Calculated properties

crystal & space group & case & theory & remark & volume per atom [Å³ per atom] & experiment \\
\hline
Zn$_4$Zr$_5$ & I4/mmm, no. 139 & - & r2SCAN & - & 19.0 & - \\
Sn$_2$CuZnP$_3$Sb & P1, no. 1 & - & PBEsol & - & 23.3 & - \\
CdCa$_7$Sr$_{24}$O$_{32}$ & R3m, no. 160 & spin-unpolarized & PBE0 & - & 16.3 & - \\
Rb$_2$LiCmBr$_6$ & Fm$\bar{3}$m, no. 225 & - & r2SCAN+rVV10 & - & 33.0 & - \\
TlLiS & P4/nmm, no. 129 & - & PBEsol & - & 21.1 & - \\
hexagonal FeGe & P6/mmm & -1.5% biaxial strain in the (10-10) plane & HISS & doubtful & 15.3 & unstrained FeGe (P213): volume = 12.89 Å³/atom (diffraction) \\
Na$_2$Cu$_2$P$_2$O$_7$F$_2$ & C2/c, no. 15 & - & r2SCAN+U & - & 11.6 & volume = 11.61 Å³/atom (120 K, diffraction) \\
barium cobalt niobate (Ba$_3$CoNb$_2$O$_9$) & P$\bar{3}$m1, no. 164 & - & r2SCAN+U & - & 13.7 & - \\
Mg2Pd4Zn3 & C2/m & - & r2SCAN & - & 14.7 & - \\
MnYGe & P4/nmm, no. 129 & - & r2SCAN & - & 20.0 & MnYGe (Pnma): volume = 19.69 Å³/atom (diffraction) \\
ordered Cd$_{0.25}$Mg$_{0.5}$Zn$_{0.25}$S & P3m1, no. 156 & P3m1 ordering, 10% unlike pairs & PBEsol & - & 22.2 & - \\
AgYSrSe$_3$ & C2/m, no. 12 & - & mBEEF & - & 26.7 & - \\
RbK2Bi & Fm-3m & - & r2SCAN & - & 40.9 & - \\
GaHgCl$_4$ & P$\bar{1}$, no. 2 & under an applied pressure of 2 GPa & rev-vdW-DF2 & - & 24.4 & - \\
BaCdSbCl & P4/nmm & - & r2SCAN & - & 30.6 & - \\
RuMnNbSi & F$\bar{4}$3m, no. 216 & - & r2SCAN & - & 13.3 & - \\
Ru$_{12}$Hf$_4$C$_3$ & P4/mmm, no. 123 & - & r2SCAN & - & 13.8 & - \\
CrNi6Sb & P4/mmm & - & r2SCAN & - & 11.8 & - \\
magnesium gallium sulfide (MgGa$_2$S$_4$) & C2/c, no. 15 & - & r2SCAN+D3 & - & 20.6 & volume = 20.81 Å³/atom (diffraction) \\
Ga$_4$Ir$_4$Ba$_3$ & I$\bar{4}$3m, no. 217 & - & r2SCAN & - & 22.4 & - \\
Cu$_4$CdCaO$_6$ & Pmm2, no. 25 & -1.5% equibiaxial strain in (100) & HSE06 & - & 11.9 & - \\
Cu$_4$Si & I4/m, no. 87 & - & HSE06 & - & 12.0 & - \\
trilithium bismuthide (Li$_3$Bi) & Pm$\bar{3}$m, no. 221 & - & HSE06 & - & 39.1 & - \\
ZnMnZr$_2$ & P4/mmm, no. 123 & under an applied pressure of 7.5 GPa & LDA & - & 15.5 & - \\